Calculated properties

Compound	Space group	System	Theory	Result	expt.
MgZnO2	R-3m	-	HSE06@PBE	calculated E_g^dir 5.152 eV	MgZnO2 (alloy, P63mc): band gap = 4.5 eV (film)
ScHfFe4	F-43m	double counting: fixed, kelvin: 600	PBEsol+DMFT at 600 K with a fixed double counting, paramagnetic	DMFT spectral gap in the paramagnetic state 0.0 eV; mass enhancement m*/m from DFT+DMFT 2.1; Sommerfeld coefficient γ per formula unit from DMFT 37.7 mJ/(mol K²); largest screened local moment along one axis from paramagnetic DMFT 0.9 μ_B; largest single-axis instantaneous local moment from dynamical mean-field theory 2.00 μ_B	-
InSn2IBr4	I4/mcm	-	r2SCAN+rVV10, averaged at 300 K	average effective mass of holes 0.80 m0	-
GeNCl	Pca21	-	r2SCAN+D4	average volume per atom 19.7 Å³ per atom	-
Ba3Ca3GaBi2	P-62m	element: F	r2SCAN+rVV10	average binding energy of interstitial F 5.78 eV per atom; volume increase of the F-filled structure relative to the unfilled host 0.4 %; fluorine uptake in atoms per formula unit 3; E_hull of the F-filled phase (that phase excluded from the hull) 150 meV atom⁻¹	-
Ge7Si5	P31m	-	r2SCAN+rVV10	effective mass of electrons 0.27 m0	-
LuSF	R-3m	-	DFT-PBE	calculated electronic band gap 2.51 eV	-
cubic perovskite RbPaO3	-	-	r2SCAN, Reuss's bound at 300 K	bulk modulus in the Reuss approximation at T = 300 K from the r2SCAN meta-GGA 140 GPa	-
MgIn2SiP4	I-42m	-	DD-RSH-CAM with spin-orbit coupling	calculated E_g^dir − E_g (DD-RSH-CAM) 0.04 eV	-
InPbPSe	P3m1	-	rev-vdW-DF2	calculated density 6.35 g/cm³	-
CaTeO3	P41	-	DFT-HSE06	calculated E_g (direct) 4.82 eV	-
Ca3Bi2	P-3m1	-	PET-OMAD-S (machine-learned potential)	lowest optical phonon frequency at Γ (imaginary shown as negative) 58.19 1/cm	-